First-principles data

At the r2SCAN+rVV10 level, C15H16AlN3O (No. 2) shows an energy above hull of 255 meV/atom, a cohesive energy of 4.94 eV/atom and a density of 1.42 g/cm³.
According to r2SCAN+rVV10, Nb3TeI6Br (P3m1) has an energy above hull of 23 meV/atom, a cohesive energy of 3.72 eV/atom, a density of 5.96 g/cm³ and a formation energy with spin-orbit coupling of -0.701 eV/atom.
According to r2SCAN+rVV10, HgInSBr (P3m1) has an energy above hull of 68 meV/atom, a cohesive energy of 2.58 eV/atom, a density of 6.32 g/cm³ and a formation energy with spin-orbit coupling of -0.591 eV/atom.
According to DFT-r2SCAN, Sr2Zn2P3 (No. 12) has an energy above hull of 2 meV/atom, a cohesive energy of 3.34 eV/atom and a density of 4.30 g/cm³.
At the DFT-r2SCAN level, AcSiBO5 (No. 152) shows an energy above hull of 0.0 meV/atom, a cohesive energy of 6.85 eV/atom, a density of 5.92 g/cm³ and a formation energy with spin-orbit coupling of -3.269 eV/atom.
As measured, ZrBr2 (phase not stated) has a density of 5 g/cm³. At the r2SCAN+rVV10 level, ZrBr2 (No. 2) shows an energy above hull of 60 meV/atom, a cohesive energy of 4.44 eV/atom and a density of 5.04 g/cm³.
Experimentally, WO3 (Pbcn) has a density of 7.16 g/cm³ (rhombic). Experimentally, WO3 (P21/c) has a cohesive energy of 2439.8 kJ/mol (enthalpy of atomisation at 298.15 K) and a formation enthalpy of -842.9 kJ/mol. According to DFT-r2SCAN, WO3 (No. 60) has an energy above hull of 0.0 meV/atom, a cohesive energy of 6.44 eV/atom, a density of 7.13 g/cm³ and a formation energy with spin-orbit coupling of -2.298 eV/atom.
Experimentally, BN (P63/mmc) has a cohesive energy of 6.6 eV per atom (hexagonal) and a density of 2.25 g/cm³ (hexagonal, theoretical). At the r2SCAN+rVV10 level, BN (No. 194) shows an energy above hull of 14 meV/atom, a cohesive energy of 6.94 eV/atom and a density of 2.17 g/cm³.
At the DFT-r2SCAN level, BaZnGeO4 (No. 173) shows an energy above hull of 17 meV/atom, a cohesive energy of 4.94 eV/atom and a density of 5.07 g/cm³.
At the r2SCAN+rVV10 level, Tl2CuVS4 (No. 70) shows an energy above hull of 0.0 meV/atom, a cohesive energy of 3.99 eV/atom, a density of 5.65 g/cm³ and a formation energy with spin-orbit coupling of -0.684 eV/atom.
At the r2SCAN+rVV10 level, CuGaTeSe (No. 24) shows an energy above hull of 24 meV/atom, a cohesive energy of 3.51 eV/atom, a density of 5.84 g/cm³ and a formation energy with spin-orbit coupling of -0.411 eV/atom.
According to r2SCAN+rVV10, Rb4Y3USe8 (No. 166) has an energy above hull of 6 meV/atom, a cohesive energy of 4.68 eV/atom, a density of 5.01 g/cm³ and a formation energy with spin-orbit coupling of -1.924 eV/atom.
According to DFT-r2SCAN, Rb3As5O9 (No. 157) has an energy above hull of 7 meV/atom, a cohesive energy of 4.00 eV/atom and a density of 3.63 g/cm³.
At the r2SCAN+rVV10 level, TlCu(SeO4)(OH) (No. 11) shows an energy above hull of 0.0 meV/atom, a cohesive energy of 3.76 eV/atom, a density of 5.96 g/cm³ and a formation energy with spin-orbit coupling of -0.873 eV/atom.
At the r2SCAN+U level, MgPuO4 (No. 14) shows an energy above hull of 85 meV/atom and a density of 7.15 g/cm³.
According to r2SCAN+rVV10, CsRb3I4 (No. 65) has an energy above hull of 13 meV/atom, a cohesive energy of 2.86 eV/atom, a density of 3.68 g/cm³ and a formation energy with spin-orbit coupling of -1.706 eV/atom.